First-principles data

We ran SevenNet-l3i5 (machine-learned potential) on HfSe (P6_3/mmc, hexagonal) and found that its volume is 19.3 Å³ per atom. Measurements on MgF2 (P42/mnm) find a volume of 10.87 Å³/atom (diffraction). When sellaite (MgF2) is calculated with r2SCAN meta-GGA, the volume is 10.8 Å³ per atom. When ordered PbZr0.5Ti0.5O3 (P4mm, tetragonal) is calculated with DFT-LDA, the volume is 13.0 Å³ per atom. When ordered ScHf0.5Zr0.5P2 (P2/m, monoclinic) is calculated with r2SCAN meta-GGA, the volume is 18.4 Å³ per atom. When RbSrInBr6 (P-31c, trigonal) is calculated with r2SCAN+rVV10, the volume is 37.6 Å³ per atom. We ran r2SCAN+rVV10 on CoAl2Se4 (P-3m1) and found that its volume is 22.8 Å³ per atom. When TaNiAs2 (Pnma) is calculated with r2SCAN meta-GGA, the volume is 15.4 Å³ per atom. When Ag2Ir2O5 (Cmcm) is calculated with r2SCAN meta-GGA, the volume is 12.4 Å³ per atom. When Mn4FeCoGe2 (P-4m2) (1 + 1 superlattice) is calculated with DFT (PBEsol) (remark: doubtful), the volume is 11.2 Å³ per atom. We ran r2SCAN meta-GGA on CeOs2Si2 (I4/mmm, tetragonal) (treated as non-magnetic) and found that its volume is 17.1 Å³ per atom. When BaTeI (Immm, orthorhombic) is calculated with DFT (PBEsol), the volume is 41.8 Å³ per atom. When PO2F (P21) is calculated with r2SCAN+rVV10, the volume is 12.3 Å³ per atom.